Simulation summary

| Formula | Space group | System | Theory | Remark | Average linear thermal expansion coefficient at 300 K [×10⁻⁶ K⁻¹] | Mean Gruneisen parameter ⟨γ⟩ (300 K) | Isobaric heat capacity C_p at T = 300 K [J/(mol K)] | S_298.15 [J/(mol K)] | measured |
|---|---|---|---|---|---|---|---|---|---|
| rock-salt zinc(II) oxide (ZnO) | - | P = 6 GPa | PET-OMAD-S (machine-learned potential) | - | 11.14 | 1.944 | 43.34 | 45.76 | ZnO (Fm-3m): linear thermal expansion coefficient 15.9 10⁻⁶/K (nanostructure, 298 K, X-ray powder diffraction); ZnO (wurtzite, P63mc) at ambient pressure: Grüneisen parameter 0.806 (single crystal, 293 K, ultrasonic pulse), heat capacity 40.2 J/(mol K) (298 K); ZnO (zincite, P63mc) at ambient pressure: standard entropy 43.64 J/(mol K) (298 K) |
| SiGe3O8 | Immm | - | PBEsol | - | 5.294 | 1.236 | 200.3 | 151.6 | - |
| rock-salt scandium mononitride (ScN) | Fm-3m, cubic | - | PET-OMAD-S (machine-learned potential) | - | 7.922 | 1.645 | 37.82 | 29.58 | linear thermal expansion coefficient 8.4 10⁻⁶/K (face-centred cubic, 293 to 1343 K), heat capacity 37.1 J/(mol K) (298.15 K), standard entropy 29.7 J/(mol K) (298.15 K) |
| rock-salt HfN | Fm-3m | - | PET-OMAD-S (machine-learned potential) | - | 5.426 | 1.503 | 39.40 | 44.52 | linear thermal expansion coefficient 6.9 10⁻⁶/K (fcc), heat capacity 39.4 J/(mol K) (298.15 K), standard entropy 45.66 J/(mol K) (298 K) |
| Y2PS | P4/mmm | - | PBEsol | - | 9.671 | 1.585 | 92.96 | 111.88 | - |
| B2 YCu | - | - | PET-OMAD-S (machine-learned potential) | - | 14.37 | 1.551 | 49.60 | 85.04 | - |
| lithium fluoride (LiF) | - | - | LDA | - | 27.58 | 1.649 | 40.90 | 32.44 | linear thermal expansion coefficient 33.2 10⁻⁶/K (293 K), Grüneisen parameter 1.58 (283 K), heat capacity 40.16 J/(mol K), standard entropy 8.523 cal/(mol K) (rock-salt) |
| Sr3Ga3SiGe2H3 | R3, rhombohedral | - | PBEsol | - | 14.10 | 1.208 | 233.3 | 330.2 | - |
| CsI | Fm-3m | - | PBEsol | - | 40.57 | 1.658 | 52.64 | 126.20 | CsI (Pm-3m): linear thermal expansion coefficient 50 10⁻⁶/K (298 to 323 K), Grüneisen parameter 2.01, heat capacity 53 J/(mol K) (298 K), standard entropy 123.1 J/(mol K) (298 K) |
| NbMo2B6 | R-3m, rhombohedral | - | PBEsol | - | 6.369 | 1.856 | 152.55 | 135.27 | - |
| YHg | Pm-3m, cubic | - | PET-OMAD-S (machine-learned potential) | - | 16.16 | 1.964 | 50.48 | 100.34 | - |
| face-centered cubic zirconium (Zr) | - | - | PBE | - | 7.998 | 1.195 | 25.60 | 43.58 | Zr (P63/mmc): Grüneisen parameter 0.92 (298 K, heat capacity taken from Debye model, expansion and bulk modulus), standard entropy 9.18 cal/(mol K) (298 K); Zr (alpha, hcp, P63/mmc): linear thermal expansion coefficient 5.8 10⁻⁶/K (293 to 373 K); Zr (α (hexagonal), P63/mmc): heat capacity 25.4 J/(mol K) |
| Cu3AgI4 | P-43m, cubic | - | PBEsol | - | 12.59 | 1.170 | 197.60 | 374.96 | - |
| B2 YMg | Pm-3m, cubic | - | PET-OMAD-S (machine-learned potential) | - | 15.63 | 1.283 | 48.44 | 73.60 | - |
| Ta2VB6 | R-3m, rhombohedral | - | PBEsol | - | 6.087 | 1.810 | 147.87 | 129.33 | - |
| platinum (Pt) | - | - | PBEsol | - | 8.269 | 2.571 | 25.79 | 40.68 | linear thermal expansion coefficient 8.82 10⁻⁶/K (fcc), Grüneisen parameter 2.54 (fcc), heat capacity 25.9 J/(mol K) (historical 1819 measurement), standard entropy 9.95 cal/(mol K) (Ag type (fcc), 298 K) |
| ZrScN2 | P4/mmm, tetragonal | - | PET-OMAD-S (machine-learned potential) | - | 6.082 | 1.505 | 76.32 | 63.76 | - |
| B1 lanthanum monophosphide (LaP) | - | P = 8 GPa | PBEsol | - | 5.612 | 1.145 | 46.84 | 62.00 | LaP (Fm-3m) at ambient pressure: heat capacity 44.36 J/(mol K) (single crystal, 300 K, relaxation calorimetry) |
| rock-salt sodium fluoride (NaF) | Fm-3m, cubic | - | PET-OMAD-S (machine-learned potential) | - | 35.00 | 1.621 | 47.72 | 52.32 | linear thermal expansion coefficient 34.2 10⁻⁶/K (295 K, compiled room-temperature measurements), Grüneisen parameter 1.51 (298 K), heat capacity 46.8 J/(mol K) (298 K), standard entropy 51.5 J/(mol K) (villiaumite, 298 K) |
| cubic BaF2 | Fm-3m | - | PET-OMAD-S (machine-learned potential) | - | 20.59 | 1.899 | 72.54 | 98.88 | Grüneisen parameter 1.8, heat capacity 71.1 J/(mol K) (300.7 K), standard entropy 96.4 J/(mol K) (298 K) |
| rock-salt lithium hydride (LiH) | - | - | PBEsol | doubtful | 27.73 | 1.089 | 27.58 | 18.198 | linear thermal expansion coefficient 36 10⁻⁶/K (NaCl type), heat capacity 27.87 J/(mol K) (298 K), standard entropy 20 J/(mol K) (298.15 K, evaluated compilation) |
| cadmium(II) sulfide (CdS) | Cmc2_1, orthorhombic | - | PET-OMAD-S (machine-learned potential) | - | 3.191 | 0.370 | 46.38 | 73.28 | CdS (P63mc): Grüneisen parameter 0.61 (298 K), heat capacity 48.7 J/(mol K) (298 K), standard entropy 17 cal/(mol K) (298.16 K); CdS (hexagonal, P63mc): linear thermal expansion coefficient 4 10⁻⁶/K (300 K) |
| Ca4Se3S | Pm-3m | - | PBEsol | - | 14.73 | 1.501 | 192.72 | 266.32 | - |
| PtIn2 | Fm-3m, cubic | - | PBEsol | - | 11.31 | 1.935 | 75.15 | 128.67 | - |